Within GW (G₀W₀@r2SCAN), Li3TaO4 [I-43m] is found to have a calculated widest gap near the Fermi level of 6.832 eV and a calculated gap between filled and empty levels of 6.832 eV. In experiments on Li3TaO4 (alloy, Fm-3m), the band gap is 4.65 eV.
Within HSE06, orthorhombic La2 S1 Te2 [Cmc21] is found to have a calculated widest gap near the Fermi level of 1.881 eV and a calculated gap between filled and empty levels of 1.881 eV.
Within HSE06, a neutral Ru_i center in trigonal Ba1 O6 Ru1 Sb1 [P312] (supercell size: 27 atoms) (remark: doubtful) is found to have a calculated widest gap near the Fermi level of 0.835 eV.
Within HSE06, a vanadium substitutional on Al in rhombohedral BiAlO3 (7.14% V doping) (remark: doubtful: the k-points may have missed a band edge, or a crossing of bands) is found to have a calculated widest gap near the Fermi level of 3.155 eV and a calculated gap between filled and empty levels of 3.155 eV.
A neutral V_S center (site 2 of 2) in triclinic Au1 S2 Sb1 [P-1] (supercell size: 32 atoms) was studied in HSE06+D3, where its calculated widest gap near the Fermi level equals 1.958 eV and its calculated gap between filled and empty levels equals 1.958 eV.
A Co_B center in chalcopyrite CuBS2 (substituted fraction x = 1/10) was studied in DD-r2SCANH, where its calculated widest gap near the Fermi level equals 1.756 eV, its calculated gap between filled and empty levels equals 0.000 eV, its net spin moment of the cell equals 2 μB and its largest spin moment on one atom equals 2.284 μB. Experiment gives undoped CuBS2 (I-42d) a band gap of 3.61 eV (powder, UV-Vis diffuse reflectance).
Within r2SCAN, a Sb_Te center in a sheet of H1 I1 Te1 Zr1 (substituted fraction x = 1/9) is found to have a calculated widest gap near the Fermi level of 1.348 eV and a calculated gap between filled and empty levels of 0.000 eV.
Within HSE06, HfSn3O8 [Immm] is found to have a calculated widest gap near the Fermi level of 3.490 eV and a calculated gap between filled and empty levels of 3.490 eV.
A neutral Cd_Zn center (site 2 of 2) in monoclinic Cd1 Mg3 S6 Zn2 [Cm] (supercell size: 36 atoms) was studied in HSE06, where its calculated widest gap near the Fermi level equals 3.324 eV and its calculated gap between filled and empty levels equals 3.324 eV.
Within DD-r2SCANH, a Bi_Sb center in tetragonal Al5 As1 Sb4 [I-4] (substituted fraction x = 1/16) is found to have a calculated widest gap near the Fermi level of 1.913 eV and a calculated gap between filled and empty levels of 1.913 eV.
Within RS-DDH, monoclinic Cd1 Hg2 S3 [C2] is found to have a calculated widest gap near the Fermi level of 2.258 eV and a calculated gap between filled and empty levels of 2.258 eV.
Within PBEsol, Au substituting for Mn in KMnCO3F [P-6c2] (1 in 6) (remark: not the ground state; doubtful) is found to have a calculated widest gap near the Fermi level of 0.712 eV.